First-principles data

[r2SCAN+U] rhombohedral SrMnF6 [R-3m]: volume magnetization μ0M = 0.35 T
[r²SCAN] tetragonal CaScPt2 [P4/mmm]: principal EFG component Vzz at the Ca site = -1.52 ×10²¹ V/m², Ca quadrupolar asymmetry parameter ηQ = 0.00, unsigned quadrupole coupling constant (QCC) of Ca = 1.49 MHz, highest-frequency Ca NQR line = 0.320 MHz, principal EFG component Vzz at the Sc site = 0.91 ×10²¹ V/m², Sc quadrupolar asymmetry parameter ηQ = 0.00
[r²SCAN] Ni2B [I4/mcm], B 1s core level, reference: ZrB2, in space group 191: binding energy with respect to EF = 188.46 eV, binding energy shift ΔEB = 0.56 eV, initial-state term of the binding energy shift ΔEB = 0.84 eV, relaxation contribution to the binding energy shift = -0.28 eV
[r2SCAN+rVV10] P2Se5 [P-1], no spin: V/N = 28.0 Å³ per atom [experiment: P2Se5 (P21/c): volume 26.97 Å³/atom (295 K, diffraction)]
[r²SCAN] CaY3Si8 [P-4m2]: bandwidth of hyperbolic dispersion = 0.00 eV, avg. Im ε_inter for λ from 800 to 2500 nm = 33
[r²SCAN] tetragonal Sc2ZrGa4 [I4/mmm]: number of 4p electrons per gallium atom in filled states = 2.3, band center ε_4p − EF of occupied Ga states = -2.83 eV
[r2SCAN+rVV10] K3TlU2Te6 [C2/m]: net magnetization = 0.00 μ_B/atom
[HSE] monoclinic CaZnV2O7 [C2]: V/N = 13.3 Å³ per atom
[revTPSS] cubic TiMoZn4 [F-43m]: formation energy from the elements = -0.16 eV per atom
[r2SCAN+rVV10] monoclinic KGeBrF2 [P21/m]: shortest Ge–F bond length = 1.83 angstrom, shortest Ge–Br bond length = 2.59 angstrom, shortest K–F bond length = 2.66 angstrom
[r²SCAN] monoclinic Au6GaSb2 [C2/m]: number of 5s electrons per antimony atom in filled states = 1.8, band center ε_5s − EF of occupied Sb states = -9.25 eV, number of 5p electrons per antimony atom in filled states = 3.3, band center ε_5p − EF of occupied Sb states = -3.53 eV
[r²SCAN] trigonal PbBAsO5 [P31], evaluated at temperature T = 300 K: cubic force at classical thermal amplitudes (% of harmonic) = 14
[r²SCAN] trigonal CoPd3In2Se6 [P-3m1]: number of 5p electrons per indium atom in filled states = 1.3, number of 4p electrons per selenium atom in filled states = 4.4, band center ε_4p − EF of occupied Se states = -3.67 eV
[r²SCAN] orthorhombic Ni8Ge2B3 [Pmmn]: PDOS(EF) of nickel 3d orbitals per eV per atom of Ni = 0.27, PDOS(EF) of germanium 4s orbitals per eV per atom of Ge = 0.040, PDOS(EF) of germanium 4p orbitals per eV per atom of Ge = 0.15, PDOS(EF) of boron 2p orbitals per eV per atom of B = 0.13
[HSE] tetragonal Sr2ScO3Cl [P4/nmm]: calculated energy gap = 5.48 eV
[r²SCAN] La2Zn7Sn [P-4m2]: principal EFG component Vzz at the La site = 6.37 ×10²¹ V/m², La quadrupolar asymmetry parameter ηQ = 0.68, unsigned quadrupole coupling constant (QCC) of La = 31.7 MHz, highest-frequency La NQR line = 6.47 MHz, principal EFG component Vzz at the Sn site = -12.0 ×10²¹ V/m², Sn quadrupolar asymmetry parameter ηQ = 0.00
[r²SCAN] orthorhombic MoCr2Si [Ama2]: PDOS(EF) of molybdenum 4d orbitals per eV per atom of Mo = 0.39, PDOS(EF) of chromium 3d orbitals per eV per atom of Cr = 0.69, PDOS(EF) of silicon 3p orbitals per eV per atom of Si = 0.13
[r²SCAN] monoclinic Pt8Al2Si [C2/m]: PDOS(EF) of platinum 5d orbitals per eV per atom of Pt = 0.38, PDOS(EF) of aluminum 3p orbitals per eV per atom of Al = 0.17, PDOS(EF) of silicon 3p orbitals per eV per atom of Si = 0.12
[PBEsol+D3(BJ)] cubic Ca6InGaO2 [Fm-3m], at p = 2 GPa: N(E) within ~0.2 eV of EF = 0.742 states/eV per atom
[PET-OMat-S (machine-learned potential)] Na2SrPbCl6 [R3]: V/N = 29.8 Å³ per atom
[r²SCAN] orthorhombic AgHg2PO4 [Pbam]: K/μ = 2.71, longitudinal wave velocity = 3.62 km/s, transverse speed of sound = 1.80 km/s, average elastic wave velocity vm = 2.02 km/s, Debye characteristic temperature = 241 K, κ_min = 0.64 W m-1 K-1
[r2SCAN+rVV10 with HSE06 band edges] rhombohedral Zn2TeSe [R3m], native Te interstitial: number of unpaired spins in charge state +1 = 1, number of unpaired spins in charge state 0 = 0.00
[HSE06 + spin-orbit coupling] orthorhombic Sr5P4 [Cmce]: intrinsic σ/τ at 900 K = 0.0017 ×10¹⁸ per Ω m s
[r²SCAN] hexagonal MgCrN2 [P63/mmc], evaluated at temperature T = 300 K: cubic force at classical thermal amplitudes (% of harmonic) = 10, four-phonon scattering as a percentage of all scattering of heat-carrying phonons = 2, 100 × κC/(κP + κC) = 0.00